When I41/amd YSi2(001) on Fm-3m Cs2PtCl6(110) is calculated with r²SCAN+rVV10 with HSE06 band edges (remark: this method failed a lab check: a barrier's change between two metals on one substrate), the electron barrier is 0.500 eV and the hole barrier is 2.65 eV.

When Fe3NiS6 in R-3 is calculated with PET-OMat-S (machine-learned potential), the energy of formation is -0.3 eV/atom.

When CsBiIn2I6 in R3 is calculated with r²SCAN+rVV10, the mean Bader charge (Cs) is 0.84 e, the mean Bader charge (Bi) is 1.18 e, the mean Bader charge (In) is 0.63 e and the mean Bader charge (I) is -0.55 e.

When Rb6PaO6 in R-3 is calculated with r²SCAN, the plasma frequency is 0.60 eV, the rms Fermi velocity is 0.60 ×10⁵ m/s, the resistivity times mean free path is 90.4 ×10⁻¹⁶ Ω m², the lowest plasma frequency is 0.56 eV, the highest plasma frequency is 0.66 eV and the resistivity times mean free path along best axis is 76.1 ×10⁻¹⁶ Ω m².

When the Sn 3d XPS peak of Zr3SnO8 in P-43m (reference: white tin, in space group 141) is calculated with r²SCAN, the binding energy from the valence band top is 484.20 eV, the binding energy shift is -0.70 eV, the initial state part of the shift is -2.37 eV and the screening part of the shift is 1.67 eV.

When U6O11 in Cm is calculated with r²SCAN+U shifted to the HSE06 gap, the theoretical onset above band gap is 0.08 eV, the onset of direct absorption at 10 per μm is 0.71 eV, the direct absorption at 589 nm is 16 per μm and the efficiency of an ideal solar cell 0.5 μm thick by direct absorption is 19.9 %.

We ran rVV10 on C2H4Sb4 in P21/c and found that its volume is 18 Å³/atom.

When CdSiAsP in I2_12_12_1 is calculated with r²SCAN, the highest phonon frequency is 479 cm-1, the highest longitudinal phonon frequency at gamma is 479 cm-1, the mean phonon frequency is 229 cm-1, the Debye temperature of the mean phonon frequency is 439 K, the widest phonon gap is 62 cm-1 and the zero point energy is 42.5 meV/atom.

When the In_Cd–Cl_Te complex in sphalerite-type CdTe is calculated with r²SCAN, the lowest energy found relative to the nearest pair (charge +2, 5.44 Å apart) is -0.25 eV.

We ran r²SCAN on LiNdGeO4 in Pbcn and found that its energy of formation is -2.7 eV/atom.

When the Bi_P defect in Ca6Bi2AsP in P2_1/c (in the growth that favours it most) is calculated with r²SCAN+rVV10 with HSE06 band edges, the formation energy with Fermi level in mid gap is 0.91 eV.

When YCu2PuO2S2 in P4mm is calculated with r²SCAN, the magnetisation is 0.47 T.

We ran r²SCAN on a crystalline Os3Pd gate on a-ZrO2 (remark: a learned potential made the glass; this method failed its lab check) and found that its effective work function is 4.812 eV.

We ran r²SCAN on Cd3Mg2S4Se in R3m and found that its volume is 25 Å³/atom.

We ran r²SCAN+rVV10 on PbS in Cmcm and found that its barrier to sliding is 1.24 meV/Å² and its barrier to sliding, at the harder gap if there are two is 1.24 meV/Å².

When NaBaVF6 in P312 is calculated with HSE, the sizes of the largest moments within atomic spheres (V) is 1.55 μB.

We ran GGA-PBEsol on RuCo2NiSi8 in P4/mmm and found that its bulk modulus is 186 GPa.

When Ti2Sn (P63/mmc) is measured, the volume is 17.81 Å³/atom (diffraction). When Ti2Sn in P6_3/mmc is calculated with LDA, the volume is 17 Å³/atom.

When TaW2 in P-3m1 is calculated with r²SCAN, the reflectance (450 nm) is 51 %, the reflectance (550 nm) is 54 %, the reflectance (633 nm) is 58 % and the reflectance (650 nm) is 59 %.

When In5Se6 in C2/m is calculated with r²SCAN+rVV10, the bulk modulus is 51 GPa.

We ran r²SCAN on Ag6InSb in Pmm2 and found that its interband ε2 (3 eV) is 12 and its interband ε2 (5 eV) is 4.0.

We ran r²SCAN on CaLa2S2F4 in I4/mmm and found that its energy of formation is -3.7 eV/atom.

When BaY in Pmmn is calculated with r²SCAN (remark: doubtful), the phonon-limited resistivity at 300 K is 161 μΩ cm.

When V2NbNi in P4/mmm is calculated with MACE-MPA-0 (machine-learned potential) (remark: without LO-TO splitting), the top optical phonon is 224 cm-1.

We ran r²SCAN on Cu3Te2Se in Imm2 and found that its bulk modulus is 66 GPa.

We ran r²SCAN on NiAg4O in R3m and found that its volume is 15 Å³/atom.

We ran r²SCAN on YPt2Au in P4/mmm and found that its states at the Fermi level per eV per atom of its element (Y 4d) is 0.071, its states at the Fermi level per eV per atom of its element (Pt 5d) is 0.090 and its states at the Fermi level per eV per atom of its element (Au 5d) is 0.12.

When K2U7O22 in Pbam is calculated with r²SCAN, the energy above hull is 9 meV/atom, the cohesive energy is 6.48 eV/atom, the density is 7.00 g/cm³ and the formation energy with spin-orbit coupling is -3.206 eV/atom.

When Zn migration by the interstitial mechanism in Zn3Ta2O8 in C2/c (charge: 2, path: the easiest) is calculated with HSE06 on a learned potential's paths, the migration barrier is 0.54 eV.

We ran r²SCAN+rVV10 on Sr2CaAs2 in Ibam (at 600 K) and found that its frequency below which heat is carried (50%) is 66 cm-1 and its frequency below which heat is carried (90%) is 212 cm-1.

We ran r²SCAN on AgAu2Zn2 in P4/mbm and found that its resistivity times mean free path along worst axis is 13.9 ×10⁻¹⁶ Ω m².

We ran DD-RSH-CAM on the W_Ga defect in zincblende GaAs in F-43m and found that its zero phonon line (hole capture at charge 0) is 1.02 eV, its relaxation energy (hole capture at charge 0) is 0.11 eV, its emission peak if radiative (hole capture at charge 0) is 0.91 eV and its emission width at 300 K (hole capture at charge 0) is 0.18 eV.